formula, symmetry, functional, average volume per atom [Å³/atom], experimental value
TiPt2S3Se3, R3, rev-vdW-DF2, 20.6, -
Sc2CuAl3, R-3m, r2SCAN, 17.0, -
cubic K2TeCl6, -, PET-OMAD-S (machine-learned potential), 28.6, volume = 28.96 Å³/atom (diffraction)
rhombohedral NaGaIn2Br6, R-3, r2SCAN+SOC, 31.0, -